Calculated properties

Au3AlGa2O6 [No. 12] by r²SCAN -> formation energy per atom -1.61 eV atom⁻¹
CsNpVO6 [Imma] by r2SCAN shifted to the HSE06 gap -> calculated energy difference ΔE (absorption onset minus band gap) 0.70 eV, energy at which direct absorption first reaches 10 per micrometre 2.93 eV, direct absorption coefficient at 589 nm 0.0064 per μm, theoretical maximum power conversion efficiency of a 0.5 μm thick solar cell from direct absorption 9.3 %
LaCe3Ac2N6 [No. 12] by r²SCAN -> calculated band gap in the presence of spin-orbit coupling 0.00 eV
B7P2Bi3Sb2 [No. 160] by r²SCAN -> unit cell dimension a 3.652 Å, length of lattice vector c 62.75 Å, theoretical density 6.930 g/cm³, mean nearest-neighbour distance 2.159 Å, minimum first-shell coordination distance d_min of Bi 2.281 Å, longest Bi–neighbour distance in the first coordination sphere 2.393 Å
RbTlZrS3 [No. 11] by r2SCAN+rVV10 -> energy above hull (E_hull) 0.0 meV per atom, cohesion energy 4.53 eV atom⁻¹, theoretical density 4.98 g/cm³, formation energy with SOC -1.439 eV atom⁻¹
Cu2BS3 [No. 9] by r²SCAN -> formation energy per atom -0.41 eV atom⁻¹
δ-Y2S3 [P21/m] by LDA -> formation energy per atom -2.20 eV atom⁻¹ [experiment: formation enthalpy -1180 kJ/mol (298 K)]
Cu3SbSe4 [No. 121] by PBE0 -> calculated minimum vertical gap between the valence and conduction bands 0.89 eV [experiment: band gap 0.31 eV]
K3Nd3P4S16 [C2/c] by r2SCAN+rVV10 shifted to the HSE06 gap (remark: 4f levels left out) -> energy at which direct absorption first reaches 1 per micrometre 3.54 eV, calculated energy difference ΔE (absorption onset minus band gap) 0.11 eV, energy at which direct absorption first reaches 10 per micrometre 4.26 eV, direct absorption coefficient at 589 nm 0.00 per μm, theoretical maximum power conversion efficiency of a 0.5 μm thick solar cell from direct absorption 1.1 %
Pb4SnTe5 [No. 166], -2% (0001) biaxial strain by MACE-MPA-0 (machine-learned potential) -> lowest optical phonon frequency at Γ (imaginary shown as negative) 29.85 cm^-1
CoNiTe2O2 [P4mm], +1.2% biaxial strain in the (001) plane by PBEsol -> lowest optical phonon frequency at Γ (imaginary shown as negative) 41.99 cm^-1
AuIn [No. 194], lead incorporated on the indium sublattice (Pb_In), 1 in every 16 substituted by r2SCAN+SOC -> average DOS within approximately ±0.4 eV of the Fermi level 0.376 states/eV per atom
Al2O3(0001) [R-3c] covered by W(110) [Im-3m], coincidence cell 3 by r2SCAN+rVV10 with HSE06 band edges (remark: this method failed a lab check: a barrier's change between two metals on one substrate) -> n-type barrier height 4.68 eV, p-type barrier height 3.52 eV [experiment: W on Al2O3: Schottky barrier for electrons 3.9 eV (film, STM hot-electron injection)]
orthorhombic MgSiN2 [Pna21], +0.8% biaxial strain in the (001) plane by r²SCAN -> lowest optical phonon frequency at Γ (imaginary shown as negative) 226.6 cm^-1, mean clamped-ion dielectric constant 4.088, long-wavelength refractive index n∞ averaged over polarisation directions 2.022
Ba3ZnNb2O9 [P-3m1], Co on Zn's site by r2SCAN with HSE06 band edges (remark: further charges may be stable) -> (-1/0) CTL above the VBM 3.55 eV
Ta2RuCN2 [No. 6] by PBEsol -> V/N 11.2 Å³/atom
TiIn2C [No. 129] by PET-MAD, harmonic, on a structure that the potential relaxed and DFT didn't -> minimum optical mode frequency at Γ from a machine-learning force field (MLFF, imaginary modes negative) 2 cm^-1, ML-potential frequency of the top Gamma-point phonon excluding the LO shift 648 cm^-1, lowest phonon frequency at cell-doubling wavevectors from a machine-learning potential (negative if imaginary) 1 cm^-1, MLIP maximum phonon frequency 699 cm^-1
Sr4AlTaO8 [No. 65] by r²SCAN -> bulk modulus B0 138 GPa
(010) Cr5Fe3 surface [No. 65], slab thickness = 9.9 Å by EV93 (remark: doubtful) -> E_vac − EF 4.33 eV
SiSe2 [I4/mcm] by rev-vdW-DF2 -> calculated band gap 1.37 eV [experiment: SiSe2 (phase not stated): band gap 2.4 eV]
Sc5ZrCo4 [P4/mmm] by r²SCAN -> DOS at the Fermi level 0.49 per eV per atom
MgAl2Te4 [No. 82] by r2SCAN+rVV10 -> Mg-site Vzz 0.29 ×10²¹ V/m², (Vxx − Vyy)/Vzz at the Mg site 0.00, magnitude of the Mg quadrupole coupling constant 1.40 MHz, maximum magnesium nuclear quadrupole resonance (NQR) frequency 0.419 MHz, Te-site Vzz -24.3 ×10²¹ V/m², (Vxx − Vyy)/Vzz at the Te site 0.76
Sr3Mn2GaO9 [No. 164] by r2SCAN+U -> L* 55, a* coordinate in CIELAB color space -4, colour coordinate b* -1, C* value in CIELAB color space 4
ordered Na0.5Li2.5Sn2 [No. 160] by r²SCAN -> Sn-5s N(EF) per eV per Sn atom 0.066, Sn-5p N(EF) per eV per Sn atom 0.43
antifluorite Be2B [Fm-3m] by optB88-vdW -> bulk modulus B0 147 GPa [experiment: bulk modulus 126 GPa (ceramic, ultrasonic velocity)]
GaNbO4 [C2/m], Si on Ga's site by r2SCAN with HSE06 band edges (remark: further charges may be stable) -> emission FWHM at 300 K for hole capture in charge state 0 0.68 eV
HfRh [No. 123] by r²SCAN (remark: without LO-TO splitting) -> top zone-centre optical mode 145 cm^-1
Pb5HfTi4O15 [Cm] by r²SCAN -> mean Bader charge on lead atoms 1.42 e, mean Bader charge on hafnium atoms 2.65 e, mean Bader charge on titanium atoms 2.30 e, mean Bader charge on oxygen atoms -1.26 e
Cs2AuSb [No. 63] by r²SCAN -> unit cell dimension a 11.73 Å, cell length b 7.988 Å, length of lattice vector c 7.291 Å, theoretical density 5.684 g/cm³, mean nearest-neighbour distance 3.176 Å
ordered Mg0.5Zn4.5Ag [No. 166] by r²SCAN (remark: metallic, and in good metals electrons carry most of the heat) -> ratio of bulk modulus to shear modulus 1.77, compressional wave velocity 4.62 km s⁻¹, S-wave velocity VS 2.62 km s⁻¹, vm 2.91 km s⁻¹, Debye temperature TD 349 K, κ_min 0.89 W m-1 K-1
HfO2(001) (baddeleyite type)/Hf(0001) interface by r2SCAN+rVV10 with HSE06 band edges -> n-type barrier height 1.15 eV [experiment: Hf on HfO2: Schottky barrier for electrons 2.15 eV (passive film grown on the metal, in electrolyte, internal photoemission)]
La(0001) [P63/mmc]/SrZn2As2(0001) [P-3m1] junction by r2SCAN+rVV10 (remark: this method failed a lab check: work of separation) -> work of interfacial separation 2.02 J m⁻²